Simulation summary

C19H14NP (P-1)
functional: r2SCAN+rVV10
mean Bader basin volume (C): 11.5 Å³
mean Bader basin volume (H): 6.7 Å³
mean Bader basin volume (P): 17.9 Å³
mean Bader basin volume (N): 21.2 Å³

triclinic C₅H₆N₄ (P-1)
functional: HSE
calculated least direct gap: 4.01 eV
calculated band gap with spin-orbit coupling: 4.01 eV

orthorhombic AgBSe₂ (Pna2₁)
functional: r²SCAN
elastic constant (C11): 106 GPa
elastic constant (C12): 65.0 GPa
elastic constant (C13): 57.2 GPa
elastic constant (C22): 122 GPa
elastic constant (C23): 60.7 GPa
elastic constant (C33): 116 GPa

monoclinic K₂N₄PuU (P2/m)
functional: r²SCAN
calculated least direct gap: 0.90 eV
calculated band gap with spin-orbit coupling: 0.66 eV

Zr2Cr4Si5 (Ibam)
functional: r²SCAN
bulk modulus: 125 GPa

monoclinic LaMgNaO₆W (C2/m)
functional: HSE
calculated least direct gap: 4.75 eV
calculated band gap with spin-orbit coupling: 4.65 eV
density: 6.45 g/cm³
energy above competing phases: -7 meV/atom

hoernesite (Mg₃(AsO₄)₂·8H₂O)
functional: r2SCAN + spin-orbit coupling
valence spin splitting: 0.00 meV
valence spin splitting coefficient α: 0.00 eV Å
conduction spin splitting: 0.00 meV
conduction spin splitting coefficient α: 0.00 eV Å

trigonal Hf₆N₂O (P-31m)
functional: r²SCAN
unscreened plasma energy of free electrons: 2.66 eV
least unscreened plasma energy over polarisations: 2.61 eV
sunlight absorbed by an opaque piece: 51 %
daylight through a 10 nm film: 32 %
mean interband ε2 from 800 to 2500 nm: 27

MgGeTe2 (R-3m), Te vacancy, in the growth that favours it most
functional: r2SCAN+rVV10 with HSE06 band edges
remark: further charges may be stable
formation energy with Fermi level at valence band top (charge +2): 1.11 eV
formation energy with Fermi level at valence band top (charge 0): 2.04 eV

VRh6Ga (P4/mmm)
functional: LDA
density of states within about 0.4 eV of the Fermi level: 0.927 states/eV per atom

tetragonal RuSb₂U (P4/nmm)
functional: BEEF-vdW
remark: doubtful
formation energy: -0.4 eV/atom

tetragonal ordered Ni₃Sn₀.₅Ge₀.₅ (P4/mmm)
functional: r²SCAN
formation energy: -0.2 eV/atom

Pd8PtTe2 (C2/m)
functional: r²SCAN
states at Fermi level with spin-orbit coupling: 0.58 per eV per atom

LiMnInF6 (P42nm)
functional: r2SCAN+U
electrons per atom (filled shells, F 2p): 5.7
band centre from the valence band top (filled shells, F 2p): -4.25 eV

wurtzite MgTe (P63mc)
functional: HSE06+D3
formation energy: -1.0 eV/atom
experimental value: formation enthalpy = -208 kJ/mol (powder, tabulated experimental enthalpy)

monoclinic Ca₂O₈Pd₃ (C2/m), T = 600 K
functional: r²SCAN
lattice thermal conductivity: 8.3 W/(m K)
isotopically pure lattice thermal conductivity: 8.4 W/(m K)
lattice thermal conductivity in 100 nm grains: 5.7 W/(m K)
lattice thermal diffusivity: 2.8 mm²/s
isochoric heat capacity: 3.00 MJ/(m³ K)
heat capacity weighted anharmonic linewidth percent of frequency: 1.5

amorphous Al0.5B0.5O0.6N0.6 on GaN
functional: r2SCAN with hybrid band edges
remark: a learned potential made the glass; this method failed a lab check: barrier for electrons
electron barrier: 2.90 eV

Ca5PdIn4 (P4/mmm)
functional: r²SCAN
remark: metallic, and in good metals electrons carry most of the heat
bulk over shear modulus: 2.04
longitudinal sound speed: 3.81 km/s
transverse sound speed: 2.07 km/s
mean sound speed: 2.31 km/s
Debye temperature: 230 K
minimum lattice thermal conductivity: 0.49 W/(m K)

rhombohedral CuLaMgPd (R3m)
functional: r²SCAN
calculated band gap: 0.0 eV

Sr2LuSbO6 (C2/m)
functional: AM05
calculated smallest direct gap: 3.719 eV

monoclinic Ca₂O₆TiV (P2₁/c)
functional: r2SCAN+U
bulk over shear modulus: 1.77
longitudinal sound speed: 8.95 km/s
transverse sound speed: 5.08 km/s
mean sound speed: 5.64 km/s
Debye temperature: 756 K
minimum lattice thermal conductivity: 2.2 W/(m K)

TiTaAlN (P-6m2)
functional: r²SCAN
shear modulus: 117 GPa
Young's modulus: 294 GPa
Poisson ratio: 0.25
density: 8.35 g/cm³
hydrostatic bulk modulus: 196 GPa
universal anisotropy index: 0.17

rhombohedral BiTe₃Y (R3m)
functional: r2SCAN+rVV10
electron mass (in the ab plane): 0.76 m_e
electron mass (along c): 0.96 m_e

orthorhombic AsC₄Th₃ (I222)
functional: r2SCAN+rVV10
density: 8.89 g/cm³
cohesive energy: 7.20 eV/atom
states at Fermi level: 0.632 per eV per atom